[DFT-HSE06] orthorhombic Ru2Ge3: theoretical least direct gap = 0.87 eV [measured: band gap = 0.52 eV (orthorhombic, resistivity vs temperature)]
[DFT-HSE06] Cd4GeSe6 [Cc]: theoretical least direct gap = 1.66 eV [measured: band gap = 1.77 eV (single crystal, direct, photocurrent quantum yield spectra)]
[HSEsol] Ba1 Bi1 Na1 [P-62m]: theoretical least direct gap = 0.89 eV, theoretical band gap with spin-orbit coupling = 0.45 eV, density = 5.70 g/cm³, energy above competing phases = -80 meV/atom
[DFT-HSE06] M-yttrium tantalate [C2/c]: theoretical least direct gap = 5.91 eV [measured: band gap = 5.0 eV (transmittance)]